First-principles data

LiScS2 (R-3m) (at 8 GPa) was studied in PBEsol, where its unit-cell parameter a equals 3.546 Å, its cell parameter along the c axis equals 17.19 Å, its D_calc equals 3.088 g/cm^3, its nearest-neighbor distance averaged over all atoms equals 2.494 Å, its d_min(Li–first shell) equals 2.490 Å and its first-shell Li bond distance (max.) equals 2.490 Å. In the lab, LiScS2 (R-3m) at ambient pressure shows a = 3.687 Å (powder diffraction).
rhombohedral elemental bismuth (R-3m) (at 2 GPa) was studied in PBEsol, where its unit-cell parameter a equals 4.484 Å, its cell parameter along the c axis equals 11.34 Å, its D_calc equals 10.55 g/cm^3, its nearest-neighbor distance averaged over all atoms equals 3.063 Å, its d_min(Bi–first shell) equals 3.063 Å and its first-shell Bi bond distance (max.) equals 3.360 Å. As measured, Bi (R-3m) at ambient pressure has a density of 9.747 g/cm³ (at STP). As measured, Bi (rhombohedral, R-3m) at ambient pressure has a = 4.546, c = 11.862 Å (298 K).
Within r²SCAN, NaSbF6 (Fm-3m) (at 1.5 GPa) is found to have a unit-cell parameter a of 8.152 Å, a D_calc of 3.172 g/cm^3, a nearest-neighbor distance averaged over all atoms of 1.925 Å, a d_min(F–first shell) of 1.887 Å and a first-shell F bond distance (max.) of 1.887 Å. Experimentally, NaSbF6 (Fm-3m) at ambient pressure has a = 8.184 Å (powder X-ray diffraction).
NaInSe2 (R-3m) (at 1 GPa) was studied in PBEsol, where its unit-cell parameter a equals 3.947 Å, its cell parameter along the c axis equals 20.68 Å, its D_calc equals 5.281 g/cm^3, its nearest-neighbor distance averaged over all atoms equals 2.805 Å, its d_min(Na–first shell) equals 2.973 Å and its first-shell Na bond distance (max.) equals 2.973 Å. Measurements on NaInSe2 (R-3m) at ambient pressure find a = 3.972, c = 20.89 Å (diffraction).
MgZn2O3 (I4/mmm) (-1.5% uniaxial strain along [001]) was studied in PBEsol, where its unit-cell parameter a equals 3.025 Å, its cell parameter along the c axis equals 12.54 Å, its D_calc equals 5.880 g/cm^3, its nearest-neighbor distance averaged over all atoms equals 2.086 Å, its d_min(O–first shell) equals 2.079 Å and its first-shell O bond distance (max.) equals 2.139 Å.
rhombohedral BaTiO3 (R3m) (+3% uniaxial strain along [0001]) was studied in PBEsol, where its unit-cell parameter a equals 5.617 Å, its cell parameter along the c axis equals 7.131 Å, its D_calc equals 5.962 g/cm^3, its nearest-neighbor distance averaged over all atoms equals 2.053 Å, its d_min(Ba–first shell) equals 2.780 Å and its first-shell Ba bond distance (max.) equals 2.978 Å. In the lab, unstrained BaTiO3 (R3m) shows a = 5.655, c = 6.955 Å (diffraction). In the lab, unstrained BaTiO3 (phase not stated) shows a density of 6.02 g/cm³ (with 0.45 wt% Fe2O3).
famatinite Cu3SbS4 (I-42m) (at 12 GPa) was studied in PBEsol, where its unit-cell parameter a equals 5.145 Å, its cell parameter along the c axis equals 10.23 Å, its D_calc equals 5.402 g/cm^3, its nearest-neighbor distance averaged over all atoms equals 2.202 Å, its d_min(S–first shell) equals 2.176 Å and its first-shell S bond distance (max.) equals 2.380 Å. Measurements on Cu3SbS4 (famatinite, I-42m) at ambient pressure find a density of 4.687 g/cm³ (299 K, X-ray density). Measurements on Cu3SbS4 (famatinite, tetragonal, I-42m) at ambient pressure find a = 5.384, c = 10.77 Å.
MgZn5O6 (Cm) (+0.8% biaxial strain in the (001) plane) was studied in PBE, where its unit-cell parameter a equals 17.20 Å, its b-axis length equals 3.320 Å, its cell parameter along the c axis equals 5.240 Å, its D_calc equals 4.963 g/cm^3, its nearest-neighbor distance averaged over all atoms equals 2.004 Å and its d_min(Zn–first shell) equals 2.007 Å.
Cs4Au6S5 (P31m) (+0.5% uniaxial strain along [0001]) was studied in PBEsol, where its unit-cell parameter a equals 10.22 Å, its cell parameter along the c axis equals 5.350 Å, its D_calc equals 6.428 g/cm^3, its nearest-neighbor distance averaged over all atoms equals 2.621 Å, its d_min(S–first shell) equals 2.298 Å and its first-shell S bond distance (max.) equals 2.305 Å. In the lab, unstrained Cs4Au6S5 (P31m) shows a = 10.243, c = 5.29 Å (diffraction).
Nb2W3Mo2 (Fmm2) was studied in PBE, where its unit-cell parameter a equals 3.201 Å, its b-axis length equals 4.532 Å and its cell parameter along the c axis equals 31.93 Å.
δ-tungsten monocarbide was studied in PBEsol, where its unit-cell parameter a equals 2.898 Å, its cell parameter along the c axis equals 2.827 Å, its D_calc equals 15.81 g/cm^3, its nearest-neighbor distance averaged over all atoms equals 2.191 Å, its d_min(C–first shell) equals 2.191 Å and its first-shell C bond distance (max.) equals 2.191 Å. As measured, it has a = 2.906, c = 2.837 Å (simple hexagonal, 298 K) and a density of 15630 kg/m³ (298 K).
Within PBEsol, NbSiAs (P4/nmm) (-1% biaxial strain in the (001) plane) is found to have a unit-cell parameter a of 3.440 Å, a cell parameter along the c axis of 7.919 Å, a D_calc of 6.944 g/cm^3, a nearest-neighbor distance averaged over all atoms of 2.579 Å, a d_min(As–first shell) of 2.657 Å and a first-shell As bond distance (max.) of 3.000 Å. Experiment gives unstrained NbSiAs (P4/nmm) a = 3.491, c = 7.899 Å.
Within PBE, BeCd2HgSe4 (Pm) is found to have a unit-cell parameter a of 6.915 Å, a b-axis length of 4.169 Å, a cell parameter along the c axis of 7.335 Å, a D_calc of 5.891 g/cm^3, a nearest-neighbor distance averaged over all atoms of 2.469 Å and an average bond length from Hg to its 4 closest atoms of 2.729 Å.
Within PBEsol, half-Heusler TiNiSi is found to have a unit-cell parameter a of 5.515 Å, a D_calc of 5.331 g/cm^3, a nearest-neighbor distance averaged over all atoms of 2.388 Å, a d_min(Ni–first shell) of 2.388 Å and a first-shell Ni bond distance (max.) of 2.388 Å.
Within PBE, BaPtSb (P-6m2) is found to have a unit-cell parameter a of 4.599 Å and a cell parameter along the c axis of 4.946 Å. Measurements on it find a = 4.535, c = 4.884 Å (ordered AlB2 type).
rocksalt tin monoarsenide (Fm-3m) was studied in PBEsol, where its unit-cell parameter a equals 5.712 Å, its D_calc equals 6.901 g/cm^3 and its nearest-neighbor distance averaged over all atoms equals 2.856 Å. When it is measured, a = 5.721 Å (rock salt (NaCl type), powder XRD).
rutile-type iridium(IV) oxide (at 1.5 GPa) was studied in PBEsol, where its unit-cell parameter a equals 4.462 Å, its cell parameter along the c axis equals 3.151 Å, its D_calc equals 11.87 g/cm^3, its nearest-neighbor distance averaged over all atoms equals 1.949 Å, its d_min(Ir–first shell) equals 1.949 Å and its first-shell Ir bond distance (max.) equals 1.984 Å. In the lab, IrO2 (C4 (rutile) type, P42/mnm) at ambient pressure shows a = 4.5, c = 3.15 Å. In the lab, IrO2 (P42/mnm) at ambient pressure shows a density of 11.7 g/cm³.
Within PBEsol, rhombohedral tetraaluminium tricarbide (+1.6% uniaxial strain along [0001]) is found to have a unit-cell parameter a of 3.331 Å, a cell parameter along the c axis of 25.38 Å, a D_calc of 2.940 g/cm^3, a nearest-neighbor distance averaged over all atoms of 1.977 Å, a d_min(Al–first shell) of 1.940 Å and a first-shell Al bond distance (max.) of 2.210 Å. When unstrained Al4C3 (D71, R-3m) is measured, the density is 2.95 g/cm³. When unstrained Al4C3 (R-3m) is measured, a = 3.338, c = 25.002 Å (powder X-ray diffraction).
Within PBEsol, anatase titanium(IV) oxide is found to have a unit-cell parameter a of 3.773 Å, a cell parameter along the c axis of 9.564 Å, a D_calc of 3.896 g/cm^3 and a nearest-neighbor distance averaged over all atoms of 1.930 Å. In the lab, TiO2 (I41/amd) shows a = 3.793, c = 9.512 Å (anatase) and a density of 3.84 g/cm³ (anatase, specific gravity).
Within PBE, BaLaSn2O6 (R32) (at 6 GPa) is found to have a unit-cell parameter a of 5.930 Å, a cell parameter along the c axis of 14.28 Å, a D_calc of 6.982 g/cm^3, a nearest-neighbor distance averaged over all atoms of 2.207 Å, a d_min(Ba–first shell) of 2.640 Å and a first-shell Ba bond distance (max.) of 2.640 Å.
sinoite (disilicon dinitride oxide) (+1% uniaxial strain along [010]) was studied in PBEsol, where its unit-cell parameter a equals 8.909 Å, its b-axis length equals 5.576 Å, its cell parameter along the c axis equals 4.864 Å, its D_calc equals 2.754 g/cm^3, its nearest-neighbor distance averaged over all atoms equals 1.671 Å and its d_min(Si–first shell) equals 1.633 Å. Experiment gives Si2N2O (Cmc21) a = 8.891, b = 5.478, c = 4.83 Å (diffraction, on the paper's own axes). Experiment gives unstrained Si2N2O (orthorhombic, Cmc21) a density of 2.81 g/cm³ (theoretical density).
rocksalt lead monoselenide (Fm-3m) (-1% biaxial strain in the (111) plane) was studied in PBEsol, where its unit-cell parameter a equals 6.077 Å, its D_calc equals 8.473 g/cm^3, its nearest-neighbor distance averaged over all atoms equals 3.038 Å, its d_min(Pb–first shell) equals 3.038 Å, its first-shell Pb bond distance (max.) equals 3.038 Å and its relative change in the (111) interplanar spacing equals 1.128 %. Experimentally, unstrained PbSe (Fm-3m) has a = 6.147 Å (300 K). Experimentally, unstrained PbSe (rock-salt, Fm-3m) has a density of 8.27 g/cm³.
Within PBEsol, wurtzite cadmium(II) selenide (at 4 GPa) is found to have a unit-cell parameter a of 4.212 Å, a cell parameter along the c axis of 6.888 Å, a D_calc of 6.007 g/cm^3, a nearest-neighbor distance averaged over all atoms of 2.580 Å, a d_min(Se–first shell) of 2.580 Å and a first-shell Se bond distance (max.) of 2.583 Å. Measurements on CdSe (P63mc) at ambient pressure find a = 6.05 Å. Measurements on CdSe (cadmoselite, wurtzite type, P63mc) at ambient pressure find a density of 5.66 g/cm³ (X-ray density).
hausmannite (manganomanganic oxide) was studied in PBE (remark: not the ground state), where its unit-cell parameter a equals 5.814 Å and its cell parameter along the c axis equals 9.635 Å. In the lab, Mn3O4 (I41/amd) shows a = 5.757, c = 9.424 Å (diffraction).
MgPb7S8 (P2/m) was studied in PBEsol, where its unit-cell parameter a equals 7.150 Å, its b-axis length equals 4.107 Å, its cell parameter along the c axis equals 13.65 Å and its angle between the a and c axes of the conventional cell equals 100.3 °.
Within PBE, B2NP (R3m) is found to have a unit-cell parameter a of 2.915 Å, a cell parameter along the c axis of 14.47 Å, a D_calc of 3.114 g/cm^3, a nearest-neighbor distance averaged over all atoms of 1.694 Å and a minimum distance between any two atoms of 1.583 Å.
tetragonal yttrium(III) phosphate was studied in PBEsol, where its unit-cell parameter a equals 6.883 Å, its cell parameter along the c axis equals 6.006 Å, its D_calc equals 4.292 g/cm^3, its nearest-neighbor distance averaged over all atoms equals 1.673 Å and its average bond length from P to its 4 closest atoms equals 1.549 Å. Experimentally, it has a = 6.885, c = 5.982 Å and a density of 4.31 g/cm³.
AlBAs2 (P-4m2) was studied in PBEsol, where its unit-cell parameter a equals 3.647 Å, its cell parameter along the c axis equals 5.422 Å, its D_calc equals 4.319 g/cm^3, its nearest-neighbor distance averaged over all atoms equals 2.216 Å, its d_min(Al–first shell) equals 2.404 Å and its first-shell Al bond distance (max.) equals 2.404 Å.
AlB3N4 (P-43m) was studied in PBEsol, where its unit-cell parameter a equals 3.819 Å, its D_calc equals 3.442 g/cm^3, its nearest-neighbor distance averaged over all atoms equals 1.637 Å, its d_min(B–first shell) equals 1.617 Å and its first-shell B bond distance (max.) equals 1.617 Å.
D022 tantalum trialuminide was studied in PBEsol, where its unit-cell parameter a equals 3.830 Å, its cell parameter along the c axis equals 8.504 Å, its D_calc equals 6.971 g/cm^3 and its nearest-neighbor distance averaged over all atoms equals 2.709 Å. In experiments on TaAl3 (I4/mmm), a = 5.433 Å (D0_22 type, larger face-centred cell) and the density is 6.74 g/cm³ (tetragonal, theoretical density).
Sn3Ge2C9 (R3m) (at 1.5 GPa) was studied in rev-vdW-DF2, where its unit-cell parameter a equals 2.998 Å, its cell parameter along the c axis equals 63.81 Å, its D_calc equals 6.112 g/cm^3, its nearest-neighbor distance averaged over all atoms equals 1.815 Å, its d_min(Ge–first shell) equals 1.889 Å and its first-shell Ge bond distance (max.) equals 1.985 Å.
Within PBEsol, shandite-type Ni3Sn2S2 (R-3m) (-1.2% uniaxial strain along [0001]) is found to have a unit-cell parameter a of 5.447 Å, a cell parameter along the c axis of 12.87 Å, a D_calc of 7.193 g/cm^3, a nearest-neighbor distance averaged over all atoms of 2.310 Å, a d_min(Sn–first shell) of 2.660 Å and a first-shell Sn bond distance (max.) of 2.814 Å. In experiments on unstrained Ni3Sn2S2 (R-3m), a = 5.459, c = 13.169 Å (diffraction). In experiments on unstrained Ni3Sn2S2 (rhombohedral, R-3m), the density is 6.97 g/cm³ (calculated from X-ray cell).